DFT results

phenanthrene (C14H10), at 6 GPa; rVV10 (remark: doubtful: the cell isn't fully relaxed); volume: 7.6 Å³ per atom; vs lab value: C14H10 (P21) at ambient pressure: volume 10.09 Å³/atom (diffraction)
Pt7Co (Fm-3m, no. 225), -2% biaxial strain in the (001) plane; MEAM (force field); volume: 14.5 Å³ per atom
GaAl3 (C2/m); BEEF-vdW; volume: 16.8 Å³ per atom
SrHOI (P6_3mc, no. 186), at 1.5 GPa; PBEsol; volume: 21.0 Å³ per atom
pentafluorophosphorane (P6_3/mmc, no. 194); vdW-DF2; volume: 12.3 Å³ per atom
Nb8AsP7 (Cmm2), at 12 GPa; N12; volume: 14.6 Å³ per atom
Ni2Ca3Si2 (Pbcm, no. 57); r²SCAN; volume: 19.8 Å³ per atom
YbGe2As2 (R-3m); r²SCAN+D4; volume: 21.8 Å³ per atom
Bi2InAu2Sb (P-4m2, no. 115); HSE06; volume: 27.0 Å³ per atom
Ga2HgS2Se2 (C2, no. 5), at 1 GPa; PBEsol; volume: 23.2 Å³ per atom
U2LaO6 (P2_1, no. 4); r²SCAN+U; volume: 14.0 Å³ per atom
MoTiNiO6 (P4_2nm, no. 102); r²SCAN+U; volume: 10.6 Å³ per atom
AlCo2Si (Fm-3m, no. 225); r²SCAN; volume: 10.8 Å³ per atom
CuTi2SbO6 (P31m); r²SCAN+rVV10; volume: 14.0 Å³ per atom
InCd2Pt (P4/mmm, no. 123); r²SCAN; volume: 19.0 Å³ per atom
BaAgAlF6 (P312), at 6 GPa; PBEsol; volume: 14.7 Å³ per atom